Reported measurements

| compound | electron mass [m_e], measured |
|---|---|
| Bi2Se3 (R-3m, rhombohedral tetradymite, in the basal plane) | 0.12 |